Computed values

Task: estimate the r²SCAN result for Cu2CaSiSe4 (space group #121).
Answer: lowest optical phonon at the zone centre (negative if imaginary) 38.89 cm⁻¹, mean electronic relative permittivity 6.993 and long-wavelength refractive index (mean over directions) 2.644

Task: estimate the r²SCAN result for a (0001) slab of VLiO3 (space group #148).
Answer: surface ionization energy 6.57 eV

Q: What does AFQMC on cohesion (against r2SCAN) give for CdCN2 (space group R-3m)?
A: The correction by AFQMC to the cohesive energy is -0.07 eV per atom.

Task: estimate the r²SCAN result for Ba2Mg5Zn5 (space group Pmmm).
Answer: resistivity rise at 300 K 0.35 % per K, resistivity at 77 K 5.1 μΩ cm, resistivity of 8nm wire along best of three axes at 300 K 23 μΩ cm, current weighted mean free path at 300 K 6.1 nm, Drude lifetime at 300 K 8.8 fs and electronic thermal conductivity by Wiedemann Franz at 300 K 27 W/(m K)

Q: What does PBEsol give for AlSc7N8 (space group #139)?
A: The lowest optical phonon at the zone centre (negative if imaginary) is 47.32 cm⁻¹.

Task: estimate the r2SCAN+SOC result for Ir substituting for Pt (next to 6 Pt and 6 Rh) in Rh5Pt7 (space group C2/m) (1 in 21) (remark: doubtful: it includes the strain energy of another functional's geometry).
Answer: substitution energy 0.08 eV

Q: What does PBEsol give for GeSi5C6 (space group P-4m2) (remark: without LO-TO splitting)?
A: The top optical phonon is 922 cm⁻¹.

Q: What does PBEsol give for GaIn2AsSb2 (space group #115) (remark: without LO-TO splitting)?
A: The top optical phonon is 215 cm⁻¹.

Q: What does HSE06 + spin-orbit coupling give for conduction-band electrons in sanbornite (BaSi2O5)?
A: The highest power factor over relaxation time (300 K) is 2.8 ×10¹⁰ W/(m K² s), the highest power factor over relaxation time (600 K) is 8.1 ×10¹⁰ W/(m K² s) and the highest power factor over relaxation time (900 K) is 14 ×10¹⁰ W/(m K² s).

Task: estimate the self-consistent phonons (a learned potential corrected by r2SCAN, on DFT's structure as the potential relaxed it when warm) result for ZrScAs2 (space group #141) (temperature: 300).
Answer: lowest static frequency in the superlattice at 300 K by SCPH in a potential corrected to r2SCAN 39 cm⁻¹, static frequency of the softest mode that doubles the cell at 300 K by SCPH in a potential corrected to r2SCAN 71 cm⁻¹, static frequency of the lowest optical mode at Γ at 300 K by SCPH in a potential corrected to r2SCAN 98 cm⁻¹, anharmonicity σ, with zero-point motion, at 300 K by SCPH in a potential corrected to r2SCAN 0.18, volume at 300 K by SCPH in a potential corrected to r2SCAN 20.52 Å³ per atom and vibrational free energy at 300 K by SCPH in a potential corrected to r2SCAN -14.5 meV per atom

Task: estimate the r²SCAN result for TaSr2N3 (space group #36) (remark: signs depend on the cell's orientation).
Answer: piezoelectric strain coefficient (d15) 4.3 pC/N, piezoelectric strain coefficient (d24) 2.1 pC/N, piezoelectric strain coefficient (d31) 6.7 pC/N, piezoelectric strain coefficient (d32) 10.5 pC/N and piezoelectric strain coefficient (d33) -21.7 pC/N

Task: estimate the r²SCAN result for AcO4N (space group #59).
Answer: mean electron mass 7.10 electron masses

Q: What does r2SCAN shifted to the HSE06 gap give for CaSr3Cl4F4 (space group #99)?
A: The onset of direct absorption at 1 per μm is 7.77 eV, the calculated onset above band gap is 0.62 eV, the onset of direct absorption at 10 per μm is 8.23 eV, the direct absorption at 589 nm is 0.00 per μm and the efficiency of an ideal solar cell 0.5 μm thick by direct absorption is 0.0 %.

Task: estimate the PET-OMat-S (machine-learned potential) result for GaZn2Sc3 (space group #164).
Answer: lowest optical phonon at the zone centre (negative if imaginary) 100.5 cm⁻¹

Q: What does r²SCAN give for MnNa5S4 (space group #59)?
A: The site moments (Mn) is 3.58 μB.

Task: estimate the HSE06 result for Li on Ca's site in CaAg2O4 (space group I41/a) (remark: further charges may be stable).
Answer: transition level above valence band (0/-1) 0.94 eV and transition level below conduction band (0/-1) 1.54 eV

Q: What does r²SCAN give for Mo5V4Ti (space group #123)?
A: The elastic constant (C11) is 348 GPa, the elastic constant (C12) is 165 GPa, the elastic constant (C13) is 157 GPa, the elastic constant (C33) is 339 GPa, the elastic constant (C44) is 25.4 GPa and the elastic constant (C66) is 23.6 GPa.

Task: estimate the r2SCAN + spin-orbit coupling result for conduction-band electrons in ZnSr2Ge2O7 (space group #113).
Answer: Seebeck coefficient at 900 K (doping 1e+18 per cm³) -521 μV/K, Seebeck coefficient at 900 K (doping 1e+19 per cm³) -325 μV/K and Seebeck coefficient at 900 K (doping 1e+20 per cm³) -146 μV/K

Task: estimate the r2SCAN+rVV10 result for Pt5Cr (space group #65).
Answer: density 19.21 g/cm³, energy above competing phases -3 meV/atom, cohesive energy 5.96 eV/atom and states at Fermi level 1.20 per eV per atom

Q: What does r2SCAN with HSE06 band edges give for substitutional Tl on the Pb site (Tl_{Pb}) in Pb2B2O5 (space group #1) (Wyckoff position 1a at (0.57, 0.95, 0.86), chemical potentials most favourable to the defect)?
A: The formation energy with Fermi level in mid gap is 0.23 eV.

Task: estimate the r²SCAN result for 99Ru Mössbauer spectroscopy of PtRuTi (space group #8).
Answer: mean isomer shift against Ru metal -0.10 mm/s

Q: What does HSE06 give for hexagonal La2O3 (space group #164)?
A: The volume is 16.3 Å³ per atom.
Experimentally, La2O3 (Ia-3) has a volume of 18.62 Å³/atom (diffraction).

Q: What does r²SCAN give for Zn2Rh5Mn (space group #139)?
A: The mean Bader basin volume (Mn) is 9.8 Å³, the mean Bader basin volume (Rh) is 15.4 Å³ and the mean Bader basin volume (Zn) is 10.8 Å³.

Task: estimate the r²SCAN result for CuSi (space group Immm).
Answer: highest phonon energy 52 meV